First-principles data

Q: What does DFT (r2SCAN) give for BaYCuS3 (space group P21/m)?
A: The computed least direct gap is 0.97 eV.

Q: What does hybrid DFT (HSE06) give for LiAuBr2 (space group R-3m)?
A: The computed least direct gap is 3.88 eV, the computed band gap with spin-orbit coupling is 3.39 eV and the computed least direct gap with spin-orbit coupling is 3.62 eV.

Task: estimate the DFT (r2SCAN) result for InNb3O9 (space group Pmc21).
Answer: computed least direct gap 3.05 eV

Q: What does r2SCAN+rVV10 give for Ge2MoO7 (space group P21/c)?
A: The computed least direct gap is 1.08 eV.

In the lab, Ba2YTaO6 (Fm-3m) shows a band gap of 4.6 eV (powder, diffuse reflectance).
Task: estimate the hybrid DFT (HSE06) result for Ba2YTaO6 (space group I4/m).
Answer: computed least direct gap 5.11 eV, density 7.09 g/cm³ and energy above competing phases -64 meV/atom

Task: estimate the hybrid DFT (HSE06) result for ReRu2GaGe4 (space group P-4n2).
Answer: computed least direct gap 1.30 eV

Q: What does hybrid DFT (HSE06) give for NaBeVO4 (space group I-4)?
A: The computed least direct gap is 5.35 eV and the computed band gap with spin-orbit coupling is 5.27 eV.

Task: estimate the hybrid DFT (HSE06) result for C12H24CdN10O10 (space group P-1).
Answer: computed least direct gap 4.52 eV and computed band gap with spin-orbit coupling 4.52 eV

Task: estimate the hybrid DFT (HSE06) result for Ga4SnO8 (space group C2/m).
Answer: computed least direct gap 4.08 eV, computed band gap with spin-orbit coupling 4.05 eV and computed least direct gap with spin-orbit coupling 4.08 eV

Experiment gives La5CuTi2O7S5 (Pnma) a band gap of 1.9 eV.
Task: estimate the DFT (r2SCAN) result for La5CuTi2O7S5 (space group Pnma).
Answer: computed least direct gap 1.50 eV

Q: What does hybrid DFT (HSE06) give for ordered Ga0.5Al0.5BO3 (space group P2/c)?
A: The computed least direct gap is 7.05 eV and the computed band gap with spin-orbit coupling is 7.04 eV.

Q: What does hybrid DFT (HSE06) give for UO2Br2 (space group Pnma)?
A: The computed least direct gap is 2.65 eV, the computed band gap with spin-orbit coupling is 2.26 eV and the computed least direct gap with spin-orbit coupling is 2.26 eV.